| Crystal | Symmetry | Case | Theory | Remark | Volume [Å³/atom] | experimental value |
|---|---|---|---|---|---|---|
| tetragonal Ba2CaGaO | P4/mmm | - | vdW-DF3-opt1 | - | 28 | - |
| Ba2RhZn2 | C2/m | - | DFT (r2SCAN) | - | 30 | - |
| tetragonal Sr2Pd4Sn3Bi | P-4m2 | - | DFT (r2SCAN) | - | 24 | - |
| Li6SbAs | P4/mmm | - | DFT-PBEsol | - | 16 | - |
| Heusler-type trimanganese silicide | - | - | DFT (r2SCAN) | doubtful: the run may have ended in a false, metastable or unconverged electronic or spin state | 11 | volume = 11.67 Å³/atom (diffraction) |
| Ba2CuAgN | P4/mmm | - | SevenNet-0 (machine-learned potential) | - | 26 | - |
| monoclinic Cu5MgCl12 | C2/m | - | r²SCAN+U+rVV10 | - | 21 | - |
| hexagonal Mg4IrPtAl2 | P-6m2 | - | DFT (r2SCAN) | - | 18 | - |
| MoRuCo | P63/mmc | +0.75% uniaxial strain along [1-100] | DFT (r2SCAN) | - | 13 | - |
| Y2Rh4GaSi3 | P-4m2 | - | DFT (r2SCAN) | - | 17 | - |
| Ba2Au4InSn3 | P-4m2 | - | DFT (r2SCAN) | - | 26 | - |
| tetragonal TiCu2Al | P4/mmm | - | EAM (force field) | doubtful: it relaxed to a cell whose proportions differ from the given one's by over 8% | 15 | TiCu2Al (Fm-3m): volume = 13.66 Å³/atom (diffraction) |
| tetragonal La3LuCu2O8 | P4mm | - | DFT (r2SCAN) | - | 14 | - |
| tetragonal MnCo3Al2Ga2 | P4/mmm | P4/mmm order with 17% unlike pairs | DFT-PBEsol | - | 12 | - |
| monoclinic Co3Mn3Ti2O16 | Cm | - | r²SCAN+U | - | 10 | - |
| monoclinic Ag3In2GaTe6 | C2 | - | r²SCAN+D3(BJ) | - | 32 | - |
| HfZr2TiTe8 | P2/m | - | rVV10 | - | 30 | - |
| rhombohedral CaCu2In | R-3m | - | r²SCAN+D4 | - | 21 | - |
| triclinic CuFeHf2O6 | P-1 | - | r²SCAN+U | - | 12 | - |
| CuBiS2 | R-3m | - | r²SCAN+D4 | - | 27 | CuBiS2 (Pnma): volume = 21.81 Å³/atom (diffraction) |
| V1.5Fe0.5O3 | C2/c | random alloy | r²SCAN+U | - | 10 | - |
| orthorhombic HfFeGe | Pnma | - | DFT (r2SCAN) | - | 16 | - |
| RbAuTeSe2 | C2/c | - | DFT (r2SCAN) | - | 33 | - |
| cubic Ni6Zn2C | Fm-3m | - | HSEsol | - | 10 | - |